Simulation summary

Task: estimate the RPBE result for ScGaN2 (#156) (ε_biax = +3% in the (0001) plane).
Answer: calculated band gap 1.37 eV

Task: estimate the HSE06 result for beta-cuprous mercuric iodide (+2.4% [110] uniaxial strain).
Answer: calculated band gap 1.73 eV
In experiments on Cu2HgI4 (I-42m), the band gap is 1.96 eV (film, optical measurement).

Q: What does PBE0 give for Mg5B6O14 (P-1)?
A: The calculated band gap is 7.80 eV.

Task: estimate the r2SCAN result for a (110)-oriented chalcopyrite lithium selenogallate surface (thickness t = 8.3 Å).
Answer: calculated band gap 2.86 eV
Measurements on bulk LiGaSe2 (I-42d) find a band gap of 3.4 eV (powder, optical band gap).

Q: What does GW (G₀W₀@LDA) give for B1 rubidium iodide?
A: The calculated band gap is 5.98 eV.
Experiment gives it a band gap of 6.3 eV (NaCl structure).

Task: estimate the HSE06 result for B3 aluminium phosphide (shear strain of +2.4% between the [110] and [001] directions).
Answer: calculated band gap 2.18 eV
Measurements on unstrained AlP (zincblende, F-43m) find a band gap of 2.45 eV (298 K, indirect).

Task: estimate the r2SCAN result for LaYB4 (#191).
Answer: calculated band gap 0.00 eV

Task: estimate the HSE06 result for silicon(IV) selenide (#33).
Answer: calculated band gap 3.07 eV
In experiments on SiSe2 (phase not stated), the band gap is 2.4 eV.

Task: estimate the r2SCAN+rVV10 result for CaHgO2 (#166).
Answer: calculated band gap 2.82 eV

Task: estimate the SCAN result for delafossite CuAlO2 (R-3m).
Answer: calculated band gap 2.25 eV

Q: What does r2SCAN give for Li3Te4TaO12 (#1)?
A: The calculated band gap is 3.41 eV.

Q: What does HSE06+D3 give for Li2PbHg3Cl12 (#12)?
A: The calculated band gap is 2.41 eV.

Task: estimate the HSE06 result for germanium(II) chloride (#62).
Answer: calculated band gap 3.89 eV

Q: What does HSE06 give for Li2AgAs (#216)?
A: The calculated band gap is 0.27 eV.

Task: estimate the r2SCAN result for ZrPd2P2 (#164).
Answer: calculated band gap 0.00 eV

Task: estimate the r2SCAN result for tantalum trialuminide (#65) (lattice fixed to that of TaW3).
Answer: calculated band gap 0.00 eV
In experiments on unstrained TaAl3 (I4/mmm), the band gap is 0 eV (metallic, no gap).

Q: What does HSE06 give for PbGeO3 (Pm-3m)?
A: The calculated band gap is 0.91 eV.
In experiments on PbGeO3 (phase not stated), the optical gap is 3.94 eV (powder, nanostructure, flower-like microstructures of nanorods 100-300 nm wide, optical absorption edge).

Q: What does r2SCAN give for Lu3Zn11 (#71)?
A: The calculated band gap is 0.00 eV.

Task: estimate the r2SCAN+rVV10 result for Ba2ZnAsN (#11).
Answer: calculated band gap 0.87 eV

Q: What does an optimally tuned hybrid with spin-orbit coupling give for dolomite-type SrMg(CO3)2?
A: The calculated band gap is 9.25 eV.

Q: What does LDA give for a freestanding sheet of Ge2SbAlS5 (#156) (number of layers: 1)?
A: The calculated band gap is 0.67 eV.

Task: estimate the LDA result for silver(I) chloride (#186).
Answer: calculated band gap 0.81 eV
Experiment gives AgCl (Fm-3m) a band gap of 3.25 eV (4.2 K, optical absorption).

Q: What does HSE06 give for SrBiCuS3 (#129)?
A: The calculated band gap is 0.46 eV.

Q: What does DD-r2SCANH give for CaCH (#12)?
A: The calculated band gap is 3.71 eV.

Q: What does PBE give for Y2Pd2In (#127)?
A: The calculated band gap is 0.00 eV.

Task: estimate the GW (G₀W₀@PBE) result for lithium sulphide (#225) (lattice fixed to that of Li2Se).
Answer: calculated band gap 5.13 eV

Q: What does GW (G₀W₀@PBE) give for rutile-type silicon dioxide (+2% [100] uniaxial strain, lateral dimensions fixed)?
A: The calculated band gap is 8.06 eV.
When unstrained SiO2 (P42/mnm) is measured, the optical gap is 8.75 eV (single crystal, 290 K, optical absorption threshold).

Q: What does HSE06 give for BaMgZr2S6 (P-31m)?
A: The calculated band gap is 2.39 eV.

Task: estimate the PBEsol+D3(BJ) result for zinc-blende ZnO (-4.5% [111] uniaxial strain, lateral dimensions fixed).
Answer: calculated band gap 0.88 eV
Measurements on unstrained ZnO (zinc blende, F-43m) find a band gap of 3.27 eV.

Task: estimate the HSE06@PBE result for AlB5N6 (R3).
Answer: calculated band gap 6.60 eV

Task: estimate the PBEsol result for Al2InN3 (P-3m1) (on the lattice of Sc2InN3).
Answer: calculated band gap 1.03 eV

Q: What does r2SCAN give for Cu5ScS4 (#10) (nonmagnetic calculation)?
A: The calculated band gap is 0.99 eV.